Compound  Symmetry  System  Functional  Result  experiment
Ca5Ge3O11  P-1, No. 2  (001)-oriented surface, terminated by a half layer of Ca over O, from the bulk band edges  r2SCAN meta-GGA  VBM depth below vacuum 4.03 eV  -
W5Ti7  Cmmm, No. 65  +3% biaxial strain in the (001) plane  GGA-PBEsol  calculated energy band gap 0.00 eV  -
C34H26  P-1, No. 2  at 0.5 GPa  rVV10  V/N 9.1 Å3/atom  C34H26 (P-1) at ambient pressure: volume = 10.18 Å³/atom (293 K, diffraction)
GaInAuLa  F-43m, No. 216  -  r2SCAN meta-GGA  elastic stiffness C11 91.8 GPa; elastic stiffness C12 62.4 GPa; elastic stiffness C44 7.9 GPa  -
C15H11FO  P-1, No. 2  -  r²SCAN+rVV10  main component V_zz of the EFG tensor at O -17.3 ×10²¹ V/m²; EFG asymmetry (O) 0.13; O quadrupolar coupling constant C_Q (absolute value) 10.7 MHz; highest O NQR frequency 3.21 MHz; main component V_zz of the EFG tensor at F 27.0 ×10²¹ V/m²; EFG asymmetry (F) 0.19  -
Ga2Ni6Tb3  Im-3m, No. 229  -  r2SCAN meta-GGA  unscreened Drude plasma energy 2.15 eV; energy of the lowest-lying plasmon 14.47 eV; negative of the ratio of the real to the imaginary part of the permittivity at 633 nm 0.56; α_s (opaque sample) 38 %; light transmittance τ_v of a 10 nm layer 22 %; average interband contribution to Im(ε) in the 800–2500 nm range 47  -
Zn13Na  Fm-3c, No. 226  -  r2SCAN meta-GGA  Zn 3d orbital occupancy per atom 10; occupied Zn 3d band center relative to the Fermi level -7.77 eV  -
Ra3MnSn2O9  P-3m1  -  r²SCAN+U  abs(m_spin) on Mn (SOC) 2.76 Bohr magnetons  -